Calculated properties

Cu2TiCl6 [R3]
functional: HSE06+D3(BJ)
calculated band gap: 2.07 eV

Mg3Al3N5 [P1, triclinic]
functional: HSE06
calculated band gap: 3.63 eV

Mg2ZnN2 [C2/m, monoclinic], (1 0 0)-oriented surface, slab thickness = 13.9 Å
functional: r²SCAN+D3(BJ)-ATM
calculated band gap: 0.91 eV

MgZn2P2 [P-3m1]
functional: r²SCAN+rVV10
calculated band gap: 0.92 eV

La2Pd3SnGe4 [P-4m2, tetragonal]
functional: HSE06
calculated band gap: 0.00 eV

YRu6As4 [P-6m2, hexagonal]
functional: r2SCAN
calculated band gap: 0.00 eV

K2Sc2PaSe6 [C2/m, monoclinic]
functional: HSE06
calculated band gap: 1.83 eV

LiAgHgI4 [I-4, tetragonal]
functional: HSE06
calculated band gap: 2.64 eV

defect chalcopyrite mercury indium selenide
functional: vdW-DF3-opt2
calculated band gap: 0.41 eV
experiment: band gap = 1.58 eV (experimental column of Table 2)

AlB7N8 [P3m1], -0.5% biaxial strain in the (0001) plane
functional: HSE06
calculated band gap: 4.55 eV

IGZO [R3m, rhombohedral]
functional: HSE06
calculated band gap: 3.01 eV
experiment: ZnInGaO4 (R-3m): band gap = 3.27 eV (powder, optical gap)

Sc2IrO6 [P42/mnm, tetragonal]
functional: HSE06
calculated band gap: 1.52 eV

Ca2MgMoO6 [C2/m]
functional: HSE06
calculated band gap: 3.71 eV

MnTiGeO6 [P42nm, tetragonal]
functional: r²SCAN+U
calculated band gap: 1.04 eV

Ga2AlP2As [I-4m2, tetragonal], under biaxial strain of -2.25% in the (001) plane
functional: HSE06
calculated band gap: 1.90 eV

Mo2CrNiN [P4/mmm, tetragonal]
functional: HSE06
calculated band gap: 0.00 eV

CsBiCl6 [R-3m, rhombohedral]
functional: PBE0
calculated band gap: 2.59 eV

Ba2CdP2 [Cmc21]
functional: HSE06
calculated band gap: 1.40 eV

SrGa2O4 [P21/c]
functional: DD-RSH-CAM with spin-orbit coupling
calculated band gap: 6.93 eV
experiment: SrGa2O4 (phase not stated): optical gap = 4.7 eV (optical absorption)

cubic rubidium hexafluorogermanate
functional: HSE06
calculated band gap: 8.64 eV

Rb2HgGeBr6 [R-3, rhombohedral]
functional: HSE06
calculated band gap: 0.99 eV

Tl2MnSnCl6 [R-3]
functional: PBEsol
remark: not the ground state
calculated band gap: 1.18 eV

TiO(SO4)·H2O [P212121, orthorhombic]
functional: HSE06
calculated band gap: 4.20 eV

Cr2IrSe5 [Pnma]
functional: r²SCAN+rVV10
calculated band gap: 0.00 eV